Cu₄SiP₈ in I4₁/a, conduction-band electrons by HSE06 + spin-orbit coupling -> absolute Seebeck coefficient S(T = 300 K) at doping level N = 1e+18 cm⁻³ -533 μV K⁻¹, absolute Seebeck coefficient S(T = 300 K) at doping level N = 1e+19 cm⁻³ -344 μV K⁻¹, absolute Seebeck coefficient S(T = 300 K) at doping level N = 1e+20 cm⁻³ -190 μV K⁻¹, absolute Seebeck coefficient S(T = 300 K) at doping level N = 1e+21 cm⁻³ -61 μV K⁻¹
Hf-Rh-Zn compound Hf₄Rh₃Zn in I4/mmm by DFT-r2SCAN (remark: metallic, and in good metals electrons carry most of the heat) -> ratio of bulk modulus to shear modulus 3.36, longitudinal sound velocity v_L 4.03 km s⁻¹, transverse sound velocity 1.86 km s⁻¹, v_m 2.10 km s⁻¹, Debye temperature 240 K, minimum lattice contribution to the thermal conductivity 0.64 W/(m·K)
Ni3InSn5 in P6/mmm by DFT-r2SCAN -> Ni-3d N(E_F) per eV per Ni atom 0.66, In-5s N(E_F) per eV per In atom 0.11, In-5p N(E_F) per eV per In atom 0.39, Sn-5s N(E_F) per eV per Sn atom 0.12, Sn-5p N(E_F) per eV per Sn atom 0.45
ReMo3S4Se2Te2 in P3m1 by r2SCAN+D3(BJ) -> wavenumber of the lowest-lying optical phonon at the Brillouin zone centre (negative if imaginary) 17.16 cm^-1
SrPd₂Sb₂ (strontium palladium antimonide) in P4/nmm by DFT-r2SCAN -> V/N 23.5 Å^3/atom
FeAl₂Ge (iron aluminum germanide) in I4mm by DFT-r2SCAN -> net magnetic moment μ 0.00 μB per atom
ZnMn₃O₆ (zinc manganese oxide) in P2₁/c by DFT-HSE06 -> computed min. direct gap 2.51 eV
Fe-Al compound Fe₅Al₃ in Cmmm by DFT-r2SCAN -> product of resistivity and electron mean free path along the least favourable axis 11.7 ×10⁻¹⁶ Ω m², current spin polarisation P 73 %
AlW2MoO8 in P2/c by r2SCAN+U -> average Bader charge of Al 2.60 e, average Bader charge of W 2.89 e, average Bader charge of Mo 2.05 e, average Bader charge of O -1.30 e
NiGeO₂ in P1 by r2SCAN+U -> lowest optical phonon frequency at Γ 86 cm^-1
CoSe (cobalt selenide) in I4/m by PBEsol+DMFT -> maximum long-time d-shell magnetic moment in the paramagnetic phase 0.326 μB, instantaneous d-shell moment (maximum over sites) 1.458 μB, quasiparticle mass renormalisation 1.708
CuInS₂ (copper indium sulfide) in P3m1 by DFT-PBEsol -> E_f -0.43 eV per atom [experimental value: CuInS2 (I-42d): formation enthalpy -221.7 kJ/mol]
Sr₂VN₃ (strontium vanadium nitride) in Cmce by DFT-r2SCAN (remark: without LO-TO splitting) -> top zone-centre optical mode 972 cm^-1
InAsO₃ in R3m by Boltzmann equation in r2SCAN -> wave-like tunneling fraction of the lattice thermal conductivity at room temperature from the Boltzmann transport equation with r2SCAN 2.03 %, max-to-min anisotropy ratio of the phonon thermal conductivity at room temperature from r²SCAN BTE calculations 1.16, 300 K lattice thermal conductivity (LTC) in the lowest-κ direction from r2SCAN Boltzmann transport calculations 6.27 W/(m·K), mean phonon Γ/ω at room temperature (r2SCAN BTE) 3.42 %, average κ_L (r2SCAN, 300 K) 6.9 W/(m·K)
Hf-Ru-Zn compound Hf₄Ru₃Zn in Pmmm by DFT-r2SCAN -> lightness in the CIE L*a*b* color space 78, a* 3, CIELAB b* 5, C* value in CIELAB color space 6
BeCu₂SiTe₄ in I-42m, Hᵢ, growth conditions most conducive to defect formation by r2SCAN+rVV10 with HSE06 band edges -> formation energy (charge +1, Fermi level at VBM) 1.70 eV, formation energy (charge -1, Fermi level at VBM) 2.01 eV